Compound; Space group; System; Method; Average volume per atom [Å³/atom]; measured
HoPd₂Bi; Fm3̄m, no. 225; -; r2SCAN meta-GGA; 20.2; -
ThVB₄; Pbam, no. 55; -; r2SCAN meta-GGA; 11.0; -
B2 RuAl; Pm-3m; -; DFT (PBEsol); 13.2; volume = 13.39 Å³/atom (diffraction)
zinc-blende Si₀.₅Ge₀.₅; -; +1% biaxial strain in the (001) plane; Tersoff (force field); 21.5; -
MoPt; Pmma; -; DFT (PBEsol); 14.9; -
CsZn4As3; P4/mmm; -; HSE06 hybrid DFT; 23.8; volume = 23.08 Å³/atom (200 K, diffraction)
RbO₃Cl; R3m, no. 160; -; DFT (PBEsol); 17.5; volume = 17.51 Å³/atom (diffraction)
K₂O; P4/nmm, no. 129; -; r2SCAN meta-GGA; 20.8; K2O (Fm-3m): volume = 22.22 Å³/atom (diffraction)
Mo₂IrB₂; P4/mbm, no. 127; -; DFT (PBEsol); 11.1; Mo2IrB2 (Pnnm): volume = 11.20 Å³/atom (diffraction)
LiBeB₂N₃; Cmcm, no. 63; -; r2SCAN+rVV10; 8.9; -
YAg; Pm3̄m, no. 221; -; PET-OMAD-S (machine-learned potential); 23.0; volume = 23.52 Å³/atom (diffraction)
CdPoO₃; P2₁3, no. 198; -; r2SCAN+rVV10; 15.2; -
Rb₃(OH)₃·2H₂O; Pm, no. 6; -; r2SCAN+rVV10; 12.0; -
rock-salt HfN; -; -3.6% biaxial strain in the (110) plane; DFT (PBE); 11.1; unstrained HfN (Fm-3m): volume = 11.53 Å³/atom (diffraction)
TaBS; P3̄m1, no. 164; -; HSE06+D3; 13.2; -
NbTiMo₂; Fm3̄m, no. 225; -; LAK; 17.0; -
cubic CdS; F4̄3m, no. 216; at 2 GPa; Stillinger-Weber (force field); 24.1; CdS (F-43m) at ambient pressure: volume = 24.81 Å³/atom (diffraction)
Ba2Cd2P; R-3m; -; r2SCAN meta-GGA; 33.5; -
Sr2HfTiO6; Fm-3m; -1% biaxial strain in the (001) plane; PET-OMAD-S (machine-learned potential); 12.5; -
K₄H₃(OH); Amm2, no. 38; -; rev-vdW-DF2; 19.7; -
Cs₂GeCl₄; Cmcm, no. 63; -; r2SCAN+rVV10; 33.9; -
FeV₂O₆; P4₂/mnm, no. 136; -; r2SCAN meta-GGA; 9.8; -
Cr₃S₈; R3̄, no. 148; -; r2SCAN meta-GGA; 17.5; -
Sc₂AgRh; P4/mmm, no. 123; -; DFT-LDA; 17.0; -
NiBe₃; I4/mmm, no. 139; no spin; r2SCAN meta-GGA; 8.3; -
LuScIr₂; Fm3̄m, no. 225; -; DFT (PBE); 17.9; -
Li₂PdGa; F4̄3m, no. 216; -; optB88-vdW; 14.3; -
K₂Cr(BO₃)₂; R3̄m, no. 166; -; r2SCAN+rVV10; 11.3; -
Ba(OH)Cl·2H₂O; P4/nmm, no. 129; -; r2SCAN+rVV10; 11.4; -
BiAl(BO₃)₂; R3̄, no. 148; -; r2SCAN meta-GGA; 10.2; -
Mg₃SnO; Pm3̄m, no. 221; -; SevenNet-l3i5 (machine-learned potential); 16.1; -
CoCl₂; Cmce, no. 64; -; r2SCAN+rVV10; 20.7; CoCl2 (R-3m): volume = 21.09 Å³/atom (diffraction)